{"compound": "NbSbO4", "space_group": "Pc", "method": "r²SCANh", "calculated minimum direct band gap [eV]": 2.94, "calculated SOC-corrected band gap [eV]": 2.72, "mass per unit volume [g cm⁻³]": 5.67, "E_compound − E_competing phases [meV per atom]": 89, "experimental value": "NbSbO4 (Pna21): band gap = 3.1 eV (powder, diffuse reflectance); NbSbO4 (Pna21): band gap = 3.12 eV (powder); NbSbO4 (stibiocolumbite, Pna21): density = 5.68 g/cm³ (calculated from unit cell, X-ray)"}
{"compound": "Mn2YSi2", "space_group": "I4/mmm", "system": "Fe_Mn defect, 1 in 10", "method": "SCAN+rVV10", "DOS near E_F (about ±0.4 eV) [states/eV per atom]": 0.468, "spin polarization around the Fermi energy [%]": -26.76, "total magnetization of the cell [μ_B]": 20.13, "largest atomic spin magnetic moment [μ_B]": 2.363}
{"compound": "Ti2V2GeSi", "space_group": "P4mm", "system": "(101) surface, ending in Ti over Ti and V", "method": "DFT-r2SCAN", "E_vac − E_F [eV]": 3.70}
{"compound": "Sc5NCl8", "space_group": "C2/m", "method": "DFT-r2SCAN", "average partial charge on scandium by Bader partitioning [e]": 1.68, "average partial charge on nitrogen by Bader partitioning [e]": -2.17, "average partial charge on chlorine by Bader partitioning [e]": -0.78}
{"compound": "Ti2Y2CaO7", "space_group": "Cm", "method": "r²SCAN+U", "mass per unit volume [g cm⁻³]": 4.73, "E_compound − E_competing phases [meV per atom]": 49}
{"compound": "Nb5Rh6Au", "space_group": "Immm", "method": "DFT-r2SCAN", "absorption cross section per unit volume of a small sphere in water from 400 to 700 nm [μm²/μm³]": 9.3, "absorption cross section per unit volume of a small sphere in water from 700 to 1350 nm [μm²/μm³]": 3.2}
{"compound": "Pd2Rh", "space_group": "I4/mmm", "method": "DFT-r2SCAN", "volume [Å³ per atom]": 14.7}
{"compound": "Al2Cu2Se3S", "space_group": "C2", "system": "N_Se defect, site 4c at 0.25 0.73 0.75", "method": "r²SCAN with HSE06 band edges", "remark": "further charges may be stable", "0–0 transition energy for electron capture starting from charge state 0 [eV]": 1.96, "Franck-Condon shift d_FC for capture of an electron by a center of charge 0 [eV]": 0.14, "luminescence band maximum for radiative capture of an electron by the defect with charge 0 [eV]": 1.82, "photoluminescence linewidth at 300 K for recombination of a conduction-band electron with the defect in charge state 0 [eV]": 0.20}
{"compound": "NiMgSi", "space_group": "P4/nmm", "system": "Ni_Mg⁰ defect, 48-atom cell", "method": "HSE12s", "DOS near E_F (about ±0.4 eV) [states/eV per atom]": 0.385}
{"compound": "scheelite ErLiF4", "method": "DFT-r2SCAN", "EFG V_zz (Li) [×10²¹ V/m²]": 0.117, "EFG asymmetry parameter η at the Li site": 0.00, "Li NQCC (absolute value) [MHz]": 0.113, "highest Li NQR frequency [MHz]": 0.056, "EFG V_zz (F) [×10²¹ V/m²]": -3.22, "EFG asymmetry parameter η at the F site": 0.46}
{"compound": "GeSbF5", "space_group": "P1", "method": "DFT-HSE06", "electronic part of the relative permittivity (ε_el)": 2.73, "optical refractive index": 1.65, "linear birefringence": 0.089, "electronic zero-frequency reflectivity R(0)": 0.060, "electronic polarisability [Å³ per formula unit]": 9.68}
{"compound": "YH2(111) (Fm-3m)/Al(100) (Fm-3m), fit 4", "method": "r²SCAN+rVV10", "separation work [J/m²]": 1.47, "minimum distance across the interface d_min [angstrom]": 2.19, "contact potential difference (CPD) [eV]": -1.42}
{"compound": "AuFeSc2", "space_group": "P4/mmm", "method": "DFT-r2SCAN", "EFG V_zz (Sc) [×10²¹ V/m²]": 0.70, "EFG asymmetry parameter η at the Sc site": 0.00, "Sc NQCC (absolute value) [MHz]": 3.71, "highest Sc NQR frequency [MHz]": 0.795, "EFG asymmetry parameter η at the Fe site": 0.00}
{"compound": "LuHO", "space_group": "F-43m", "method": "r²SCAN shifted to the HSE06 gap", "direct absorption onset at α = 10 μm⁻¹ [eV]": 5.60, "α_dir(589 nm) [per μm]": 0.00, "ideal PCE at 0.5 μm absorber thickness (direct transitions only) [%]": 0.0}
{"compound": "Zr4MgO9", "space_group": "C2/m", "system": "at 300 K", "method": "DFT-r2SCAN", "50% thermal conductivity accumulation frequency at 100 nm grain size [cm⁻¹]": 104, "90% thermal conductivity accumulation frequency at 100 nm grain size [cm⁻¹]": 227}
{"compound": "HgLiCsTe2", "space_group": "I-4m2", "system": "Hg_Li defect, in the growth that favours it most", "method": "r²SCAN+rVV10 with HSE06 band edges", "remark": "further charges may be stable", "defect formation energy of the +1 charge state for E_F at the valence band edge [eV]": -0.55, "defect formation energy of the -1 charge state for E_F at the valence band edge [eV]": 2.77}
{"compound": "Sn2AgYSe4(100) surface", "space_group": "P2/m", "system": "half a plane of YSn termination above 2 Se, from the bulk band edges", "method": "DFT-HSE06", "VBM depth below vacuum [eV]": 4.27}
{"compound": "AgSrSeBr", "space_group": "R-3m", "method": "r²SCAN+rVV10", "average partial charge on silver by Bader partitioning [e]": 0.28, "average partial charge on strontium by Bader partitioning [e]": 1.54, "average partial charge on selenium by Bader partitioning [e]": -1.03, "average partial charge on bromine by Bader partitioning [e]": -0.79}
{"compound": "Al3CuPr(101) surface", "space_group": "I4mm", "system": "Al termination above Cu and, on the other side, Pr termination above Al and Al", "method": "DFT-r2SCAN", "mean surface energy γ [J/m²]": 1.62, "isotropic part of the mean tensile surface stress [N/m]": 0.4}
{"compound": "InAl3N4", "space_group": "P3m1", "system": "+1.6% biaxial strain in the (0001) plane", "method": "DFT-r2SCAN", "lattice parameter along the a axis [angstrom]": 3.254, "lattice parameter c [angstrom]": 10.37, "mass per unit volume [g cm⁻³]": 4.396, "average nearest-neighbor distance [angstrom]": 1.915, "shortest bond length from In to its first coordination sphere [angstrom]": 2.076, "distance from indium to the furthest atom in its first coordination sphere [angstrom]": 2.203}
{"compound": "Ni2Ag3O6", "space_group": "P63/mcm", "method": "DFT-r2SCAN", "volume [Å³ per atom]": 11.6}
{"compound": "KAgPuBr5", "space_group": "C2/c", "method": "r²SCAN+rVV10", "conduction-band effective mass [m_e]": 16.00}
{"compound": "AgPt2Sc4", "space_group": "R-3m", "method": "DFT-r2SCAN", "ε_2^inter(0.5 eV)": 60, "ε_2^inter(0.75 eV)": 36, "ε_2^inter(1 eV)": 29, "ε_2^inter(1.25 eV)": 25, "ε_2^inter(1.5 eV)": 17, "ε_2^inter(2 eV)": 8.5}
{"compound": "CuLuAs2(102) surface", "space_group": "P4/nmm", "system": "CuAs termination above Lu", "method": "DFT-r2SCAN", "azimuthally averaged tensile surface stress [N/m]": 0.2}